{"compound": "TbTiSi", "space_group": "P4/nmm", "method": "DFT-r2SCAN", "absorption of a small sphere in water (400 to 700 nm) [μm²/μm³]": 14, "absorption of a small sphere in water (700 to 1350 nm) [μm²/μm³]": 5.7}
{"compound": "TaVTi4Ga2", "space_group": "I4/mmm", "system": "+1% biaxial strain in the (001) plane", "method": "DFT-r2SCAN", "strain normal to the (001) plane [%]": -1.391}
{"compound": "orthorhombic CsYCoS₃", "space_group": "Cmcm, orthorhombic", "method": "r2SCAN+rVV10", "band centre from the valence band top (filled shells, S 3p) [eV]": -2.41}
{"compound": "orthorhombic Sc₃FeC₄(010) surface", "space_group": "Immm, orthorhombic", "system": "10.8 Å thick film", "method": "DFT-r2SCAN", "remark": "doubtful", "net moment [μB per atom]": 0.21}
{"compound": "Na6AtBr5", "space_group": "C2/m", "method": "r2SCAN + SOC", "valence spin splitting [meV]": 0.00, "valence spin splitting coefficient α [eV Å]": 0.00, "conduction spin splitting [meV]": 0.00, "conduction spin splitting coefficient α [eV Å]": 0.00}
{"compound": "Zr3Rh5", "space_group": "Cmcm", "method": "DFT-r2SCAN", "plasma frequency [eV]": 2.74, "rms Fermi velocity [×10⁵ m/s]": 3.66, "resistivity times mean free path [×10⁻¹⁶ Ω m²]": 25.7, "lowest plasma frequency [eV]": 2.62, "highest plasma frequency [eV]": 2.91, "resistivity times mean free path along best axis [×10⁻¹⁶ Ω m²]": 22.3}
{"compound": "Cu2MgSnSe4", "space_group": "I-4", "system": "Al on Sn's site, in the growth that favours it most", "method": "r2SCAN with HSE06 band edges", "formation energy with Fermi level at valence band top (charge 0) [eV]": 0.83, "formation energy with Fermi level at valence band top (charge -1) [eV]": 0.88}
{"compound": "rhombohedral AgBa₂TlI₆", "space_group": "R3, rhombohedral", "method": "DFT-HSE06", "calculated smallest direct gap [eV]": 3.908}
{"compound": "cubic PuZn₂", "space_group": "Fd3̄m, cubic", "method": "mBEEF", "volume [Å³ per atom]": 18.7, "experimental value": "volume = 19.47 Å³/atom (diffraction)"}
{"compound": "orthorhombic Pd₃Cu₂In", "space_group": "Cmmm, orthorhombic", "method": "DFT-r2SCAN", "volume [Å³ per atom]": 14.6}
{"compound": "hexagonal Ni₆Sn₂P", "space_group": "P6̄2m, hexagonal", "method": "DFT-r2SCAN", "field gradient Vzz (Sn) [×10²¹ V/m²]": 11.8, "field gradient's asymmetry (Sn)": 0.00, "field gradient Vzz (P) [×10²¹ V/m²]": -0.74, "field gradient's asymmetry (P)": 0.00}
{"compound": "monoclinic barium calcium carbonate (BaCa(CO₃)₂)", "space_group": "P2₁/m, monoclinic", "system": "electrons in the conduction band", "method": "HSE06 + SOC", "Seebeck coefficient at 600 K (doping 1e+18 per cm³) [μV/K]": -709, "Seebeck coefficient at 600 K (doping 1e+19 per cm³) [μV/K]": -511, "Seebeck coefficient at 600 K (doping 1e+20 per cm³) [μV/K]": -314, "Seebeck coefficient at 600 K (doping 1e+21 per cm³) [μV/K]": -127}
{"compound": "orthorhombic Cu₅AgAu₄", "space_group": "Pmmm, orthorhombic", "method": "DFT-r2SCAN", "interband ε2 (3 eV)": 6.7, "interband ε2 (5 eV)": 4.7}
{"compound": "rhombohedral KCd₄As₃", "space_group": "R3̄m, rhombohedral", "method": "r2SCAN+rVV10", "reflectance (450 nm) [%]": 40, "reflectance (550 nm) [%]": 32, "reflectance (633 nm) [%]": 35, "reflectance (650 nm) [%]": 37}
{"compound": "YZrP", "space_group": "I4/mmm", "method": "DFT-r2SCAN", "colour CIELAB (L*)": 74, "colour CIELAB (a*)": 0.00, "colour CIELAB (b*)": 4, "colour CIELAB (C*)": 4}
{"compound": "tetragonal La₂Ir₄CuGa₃", "space_group": "P4̄m2, tetragonal", "system": "193Ir Mössbauer spectrum", "method": "DFT-r2SCAN", "mean isomer shift against Ir metal [mm/s]": 0.56}
{"compound": "tetragonal Na₂HgSiS₄", "space_group": "I4̄2m, tetragonal", "system": "uniaxially strained by -3% along [110]", "method": "DFT (LDA)", "energy relative to the unstrained cell [meV/atom]": 4.551, "uniaxial stress, positive in tension [GPa]": -2.011}
{"compound": "trigonal Ba₂NiFe₁₀Sn₂O₂₂", "space_group": "P3̄m1, trigonal", "method": "r2SCAN+U", "net moment [μB per atom]": 0.32}
{"compound": "orthorhombic MoNi", "space_group": "Cmcm, orthorhombic", "method": "DFT-r2SCAN", "permittivity at 633 nm (ε1)": 1.9, "permittivity at 633 nm (ε2)": 40}
{"compound": "Ca4Au3Sn", "space_group": "R-3m", "method": "DFT-r2SCAN", "resistivity times mean free path along worst axis [×10⁻¹⁶ Ω m²]": 20.9}
{"compound": "KSc4B6O2", "space_group": "P-3m1", "method": "DFT-r2SCAN", "energy of formation [eV per atom]": -1.49}
{"compound": "orthorhombic AgCdVO₄", "space_group": "Pnma, orthorhombic", "method": "DFT-r2SCAN", "field gradient Vzz (Ag) [×10²¹ V/m²]": 7.96, "field gradient's asymmetry (Ag)": 0.51, "field gradient Vzz (Cd) [×10²¹ V/m²]": 7.74, "field gradient's asymmetry (Cd)": 0.56, "field gradient Vzz (V) [×10²¹ V/m²]": -2.37, "field gradient's asymmetry (V)": 0.37}
{"compound": "rhombohedral MgGaGe", "space_group": "R3̄m, rhombohedral", "method": "DFT-r2SCAN", "wavelength (dip in reflectance) [nm]": 660, "reflectance (dip in reflectance) [%]": 55}
{"compound": "CuGa3As2Te2", "space_group": "P-4m2", "system": "(001) surface", "method": "r2SCAN+rVV10", "surface ionization energy [eV]": 5.37}